DFT results

formula & symmetry & system & theory & remark & result & observed \\
\hline
FeIr2Rh & I-4m2 & at 6 GPa & PBEsol+DMFT & - & γ_el 33.680 mJ/(mol K²) & - \\
BaCu₂Sn₂ intermetallic & P4/nmm & - & r²SCAN & - & distance to the convex hull 65 meV atom⁻¹; energy of cohesion 3.62 eV atom⁻¹; electronic density of states at the Fermi level N(E_F) 0.44 per eV per atom; band-structure Sommerfeld coefficient γ_band 5.15 mJ/(mol K²); crystallographic density D_x 7.09 g/cm3; SOC-corrected formation energy -0.352 eV atom⁻¹ & - \\
Mg₃Rh₂Au intermetallic & P4/mmm & - & r²SCAN & - & distance to the convex hull 20 meV atom⁻¹; energy of cohesion 3.80 eV atom⁻¹; electronic density of states at the Fermi level N(E_F) 0.31 per eV per atom; band-structure Sommerfeld coefficient γ_band 4.38 mJ/(mol K²); crystallographic density D_x 8.48 g/cm3; SOC-corrected formation energy -0.559 eV atom⁻¹ & - \\
rhodium cobalt phosphide (RhCoP) & P4/nmm & (100) surface plane, d_slab = 3.5 Å & PBEsol+DMFT & - & γ_el 14.445 mJ/(mol K²) & - \\
amorphous Ti60Pb40 oxide & - & - & r2SCAN+rVV10 & a learned potential made the glass & S_vib at T = 300 K 2.84 k_B per atom; zero-point energy (ZPE) 62.9 meV atom⁻¹ & - \\
Sc₃Au₄Ge₂Si₂ & Immm & - & r²SCAN & - & distance to the convex hull 80 meV atom⁻¹; energy of cohesion 4.49 eV atom⁻¹; electronic density of states at the Fermi level N(E_F) 0.21 per eV per atom; band-structure Sommerfeld coefficient γ_band 5.5 mJ/(mol K²); crystallographic density D_x 9.48 g/cm3; SOC-corrected formation energy -0.619 eV atom⁻¹ & - \\
BaPtSn₂ intermetallic & Cmcm & - & r²SCAN & - & distance to the convex hull 0.0 meV atom⁻¹; energy of cohesion 4.38 eV atom⁻¹; electronic density of states at the Fermi level N(E_F) 0.37 per eV per atom; band-structure Sommerfeld coefficient γ_band 3.48 mJ/(mol K²); crystallographic density D_x 8.58 g/cm3; SOC-corrected formation energy -0.805 eV atom⁻¹ & - \\
Au & R-3m & - & PET-OMAD-S (machine-learned potential) & - & lowest zone-center optical phonon frequency (negative if imaginary) 35.21 cm^-1; linear CTE α_avg (300 K) 16.04 10⁻⁶/K; average Grüneisen parameter at 300 K 3.234; constant-pressure heat capacity at 300 K 25.68 J/(mol K); standard entropy at 298.15 K 48.52 J/(mol K) & Au (Fm-3m): linear thermal expansion coefficient 14.1 10⁻⁶/K (293 K, selected literature value), standard entropy 47.4 J/(mol K) (298.15 K, evaluated compilation); Au (fcc, Fm-3m): Grüneisen parameter 3.03 (298 K, from expansion, compressibility and heat capacity); Au (phase not stated): heat capacity 25.4 J/(mol K) (293 K, listed as c_v) \\
cobalt rhodium arsenide (CoRh₃As₄) & Pm & - & r²SCAN & - & distance to the convex hull 57 meV atom⁻¹; energy of cohesion 4.50 eV atom⁻¹; electronic density of states at the Fermi level N(E_F) 0.29 per eV per atom; band-structure Sommerfeld coefficient γ_band 5.44 mJ/(mol K²); crystallographic density D_x 9.15 g/cm3 & - \\
ZrO₂-ZnO-HfO₂-Ta₂O₅ glass (31.6 mol% ZnO, 14.7 mol% HfO₂ and 5.3 mol% Ta₂O₅, balance ZrO₂) & - & - & r2SCAN+rVV10 & a learned potential made the glass & S_vib at T = 300 K 2.47 k_B per atom; zero-point energy (ZPE) 65.7 meV atom⁻¹ & - \\
copper mercury indium sulfide (Cu₂HgIn₂S₅) & Cm & - & r²SCAN & - & constant-volume heat capacity at 50 K 85 J/(mol K); constant-volume heat capacity at 100 K 149 J/(mol K); constant-volume heat capacity at 200 K 211 J/(mol K); constant-volume heat capacity at 298 K 230 J/(mol K); constant-volume heat capacity at 600 K 244 J/(mol K); constant-volume heat capacity at 1000 K 248 J/(mol K) & - \\
Ta₃V₃Sn₂ intermetallic & R32 & - & r²SCAN & - & distance to the convex hull 49 meV atom⁻¹; energy of cohesion 5.64 eV atom⁻¹; electronic density of states at the Fermi level N(E_F) 0.99 per eV per atom; band-structure Sommerfeld coefficient γ_band 18.64 mJ/(mol K²); crystallographic density D_x 11.4 g/cm3; SOC-corrected formation energy -0.088 eV atom⁻¹ & - \\
Ti2Se & P63/mmc & on the lattice of Hf2Se & PBEsol+DMFT & - & γ_el 7.377 mJ/(mol K²) & - \\
VMn₂Al₅ intermetallic & I4/mmm & - & r²SCAN & - & distance to the convex hull 31 meV atom⁻¹; energy of cohesion 3.94 eV atom⁻¹; electronic density of states at the Fermi level N(E_F) 0.39 per eV per atom; band-structure Sommerfeld coefficient γ_band 7.36 mJ/(mol K²); crystallographic density D_x 4.37 g/cm3 & - \\
protactinium plutonium sulfide (PaPuS₃) & Pnma & - & r²SCAN & - & distance to the convex hull 0.0 meV atom⁻¹; energy of cohesion 5.76 eV atom⁻¹; electronic density of states at the Fermi level N(E_F) 0.43 per eV per atom; band-structure Sommerfeld coefficient γ_band 5.05 mJ/(mol K²); crystallographic density D_x 8.44 g/cm3; SOC-corrected formation energy -2.041 eV atom⁻¹ & - \\
CoPt₂Pd intermetallic & P4/mmm & - & PBEsol+DMFT & - & γ_el 51.44 mJ/(mol K²) & - \\